Calculated properties

At the SCAN level, sphalerite-type CdSe shows an effective mass of electrons of 0.09 m_e. Measurements on CdSe (F-43m) find an electron mass of 0.119 m_e (film, doped, 10.5 nm, 4.2 K, cyclotron resonance). At the DFT (PBEsol) level, triclinic Al2Bi2Li4Se3S5 (space group P1) (fixed Li4Tl2Al2Se3S5 cell) shows an effective mass of electrons of 0.55 m_e. According to r2SCAN meta-GGA, rhombohedral UPa3Rb3N8 (space group R-3m) has an effective mass of electrons of 4.70 m_e. At the DFT (PBEsol) level, triclinic Tl2MgSeSTe2 (space group P1) shows an effective mass of electrons of 0.06 m_e. At the r2SCAN meta-GGA level, RbAsP2O8 (space group P-3) shows an effective mass of electrons of 1.40 m_e. At the r2SCAN meta-GGA level, rhombohedral AlAg2KF6 (space group R-3) shows an effective mass of electrons of 0.57 m_e. According to r2SCAN+D3(BJ), ε-TeI4 (+2.25% [001] uniaxial strain) has an effective mass of electrons of 1.14 m_e. At the r2SCAN-L level, orthorhombic TaScN2O (space group Ima2) shows an effective mass of electrons of 0.40 m_e. At the r2SCAN+rVV10 level, K4La3UTe8 (space group R-3m) shows an effective mass of electrons of 0.63 m_e. According to r2SCAN+rVV10, orthorhombic ScRbP2S6 (space group Fdd2) has an effective mass of electrons of 4.20 m_e. At the HSE12s level, orthorhombic SO2 (space group Aea2) (under 1.5 GPa) shows an effective mass of electrons of 2.07 m_e. According to r2SCAN meta-GGA, AgScSe2 (space group P-3m1) has an effective mass of electrons of 0.66 m_e. At the r2SCAN meta-GGA level, monoclinic Ga2Sr3P4 (space group C2/c) shows an effective mass of electrons of 0.54 m_e. According to r2SCAN meta-GGA, orthorhombic SrH2F4 (space group Fddd) has an effective mass of electrons of 0.57 m_e. At the r2SCAN+U level, perovskite PuCrO3 shows an effective mass of electrons of 3.30 m_e. According to r2SCAN+rVV10, Rb2Na2ZrTe4 (space group C222) has an effective mass of electrons of 1.90 m_e. According to DFT-LDA, triclinic C16H2Br2F10N4 (space group P-1) (under 6 GPa) (remark: doubtful) has an effective mass of electrons of 3.59 m_e. According to r2SCAN meta-GGA, rhombohedral LaCsSSe (space group R3m) has an effective mass of electrons of 0.59 m_e. At the rev-vdW-DF2 level, rhombohedral GeBi2Se4 (space group R3m) shows an effective mass of electrons of 0.27 m_e. At the r2SCAN+rVV10 level, trigonal SnLiP (space group P3m1) (remark: doubtful) shows an effective mass of electrons of 0.47 m_e. At the DFT (PBEsol) level, triclinic Ga2CdZn3N2O4 (space group P1) (+1.5% axial strain along [100] at fixed cross-section) shows an effective mass of electrons of 0.12 m_e. According to MS-PBEl, orthorhombic ordered AlAs0.25Sb0.75 (space group Amm2) has an effective mass of electrons of 0.15 m_e. At the r2SCAN meta-GGA level, rhombohedral VSrF6 (space group R-3m) (remark: doubtful) shows an effective mass of electrons of 7.82 m_e. According to r2SCAN+U+rVV10, CsCaMnCl5 (space group C2/c) has an effective mass of electrons of 1.10 m_e.